DFT results

Compound  Space group  System  experiment  Functional  Remark  Result
Na₂Ho₃F₁₁  P1  -  -  r²SCAN  4f moments left out  total magnetic moment per atom 0.00 μB/atom
zinc-blende ZnSe  F-43m  -  electron mass 0.17 m_e  TPSS  -  effective mass of electrons 0.11 m_0
Ag₂Ni₅O₁₂  P-1  -  -  r²SCAN  -  E_f -0.70 eV atom⁻¹
D019 Ti3Ga  P63/mmc  (0001) surface, 6.9 Å film  -  GGA-PBEsol  -  calculated bandgap energy 0.00 eV
BiCoF₆  P-1  -  -  HSE  -  calculated bandgap energy 2.63 eV
MgCd₂Pb  P4/mmm  -  -  r²SCAN  -  density 7.95 g/cm3; energy above the convex hull of competing phases 63 meV atom⁻¹; crystal binding energy relative to isolated atoms 1.67 eV atom⁻¹; density of states at the Fermi energy 0.40 per eV per atom
CuAuS  Cmme  -  -  r²SCAN  -  density 7.35 g/cm3; energy above the convex hull of competing phases 73 meV atom⁻¹; crystal binding energy relative to isolated atoms 3.55 eV atom⁻¹
RbPb₂F₅  I4/mcm  -  -  r2SCAN+rVV10  -  density 6.77 g/cm3; energy above the convex hull of competing phases 62 meV atom⁻¹; crystal binding energy relative to isolated atoms 4.05 eV atom⁻¹
HfBe2C2  P-3m1  -  -  r²SCAN  -  V/N 9.2 Å3/atom
CaCu5-type LaCo₅  -  -  density 8.03 g/cm³ (approximate)  r²SCAN  -  density 8.13 g/cm3; energy above the convex hull of competing phases 66 meV atom⁻¹; crystal binding energy relative to isolated atoms 4.55 eV atom⁻¹; density of states at the Fermi energy 0.77 per eV per atom
SrAsBr  P2₁/m  -  -  r2SCAN+rVV10  -  density 4.92 g/cm3; energy above the convex hull of competing phases -27 meV atom⁻¹; crystal binding energy relative to isolated atoms 3.87 eV atom⁻¹
In₂TeP  Imma  -  -  LDA (VWN)  -  density of states within about 0.2 eV of the Fermi energy 0.207 states/eV per atom
SbB₃S₆  R3  -  -  r2SCAN with spin-orbit coupling  -  bandgap computed using r2SCAN with SOC 2.47 eV
Mn₆FeIr₃  Cmmm  -  -  r²SCAN  the magnetic order is undecided  largest atomic magnetic moment 3.62 Bohr magnetons; volume magnetization μ0M 0.00 T; modulus of the electron spin polarization P(EF) 0.0 %; magnetic energy difference ΔE = E_other − EFM (lowest-energy other order) -232 meV per magnetic atom
Be₄B  P-3m1  -  Be4B (P4/nmm): formation enthalpy -18.8 kcal/mol, or -0.163 eV/atom (298 K)  r²SCAN  -  E_f 0.31 eV atom⁻¹
RbNaBr2  P4/mmm  -  -  PET-OMAD-S (machine-learned potential)  doubtful: the cell and its end members may not have kept one structure  ΔE_mix vs. Fm-3m NaBr and Fm-3m RbBr 72.28 meV atom⁻¹